DFT results

FeB<sub>2</sub>O<sub>4</sub> (No. 2), at a temperature of 300 K by r2SCAN+U -> lattice thermal conductivity (a) 19 W/(m K), lattice thermal conductivity (b) 11 W/(m K), lattice thermal conductivity (c) 10 W/(m K)
La<sub>2</sub>Au<sub>5</sub>Zn<sub>3</sub> (No. 72) by r²SCAN -> field gradient Vzz (La) 2.33 ×10²¹ V/m², field gradient's asymmetry (La) 0.76, quadrupole coupling size (La) 11.6 MHz, highest NQR line (La) 2.33 MHz
FrK2CoO2 (I4/mmm) by r2SCAN + spin-orbit coupling -> orbital moments (spins along a, Co) 0.064 μB
Fr<sub>3</sub>MnO<sub>4</sub> (No. 44) by r2SCAN+U+rVV10 shifted to the HSE06 gap -> onset of direct absorption at 1 per μm 3.80 eV, theoretical onset above band gap 0.04 eV, onset of direct absorption at 10 per μm 3.89 eV, direct absorption at 589 nm 0.00 per μm, efficiency of an ideal solar cell 0.5 μm thick by direct absorption 0.2 %
SrAu<sub>2</sub>Ga<sub>2</sub> (No. 129) by r²SCAN -> shear modulus 24.0 GPa, Young's modulus 65.2 GPa, Poisson ratio 0.36, density 9.65 g/cm³, hydrostatic bulk modulus 77.1 GPa, universal anisotropy index 0.77
Cu<sub>3</sub>Al<sub>2</sub>(SeO<sub>3</sub>)<sub>6</sub> (No. 14) by HSE -> theoretical least direct gap 3.18 eV
Mn<sub>4</sub>Rh<sub>5</sub>Zn (No. 123) by r²SCAN -> electrons per atom (filled shells, Mn 3d) 5.5, band centre from the Fermi level (filled shells, Mn 3d) -2.62 eV, electrons per atom (filled shells, Rh 4d) 8.5, band centre from the Fermi level (filled shells, Rh 4d) -2.48 eV, electrons per atom (filled shells, Zn 3d) 10, band centre from the Fermi level (filled shells, Zn 3d) -6.92 eV
Ba<sub>3</sub>ScTe<sub>5</sub> (No. 193) by HSE06 + spin-orbit coupling -> undoped conductivity over relaxation time (300 K) 150 ×10¹⁸ per Ω m s, undoped conductivity over relaxation time (600 K) 150 ×10¹⁸ per Ω m s, undoped conductivity over relaxation time (900 K) 150 ×10¹⁸ per Ω m s
rock-salt calcium monotelluride, compare: elements by RPBE -> volume in RPBE 34.10 Å³ per atom, formation energy in RPBE -1.624 eV per atom; vs measured: volume = 31.93 Å³/atom (diffraction), formation enthalpy = -263.6 kJ/mol (B1, 298.15 K)
WC-type ruthenium monoboride, ε<sub>biax</sub> = -1% in the (10-10) plane by SG4 (remark: without LO-TO splitting) -> highest zone-center phonon 590 cm⁻¹
rhombohedral cesium lead trifluoride by r²SCAN -> electron Frohlich coupling 5.56, hole Frohlich coupling 4.49, hole polaron binding 188 meV, hole polaron mass 2.1 m_e, mean longitudinal polar phonon 39 meV
K4Ni3F10 (I4/mmm) by r2SCAN+U -> magnetic moment 0.00 μB per atom